Calculated properties

As measured, RbF (Fm-3m) has a volume of 22.43 Å³/atom (diffraction). According to revPBE, rock-salt rubidium fluoride has a mean atomic volume of 24.5 Å³ per atom.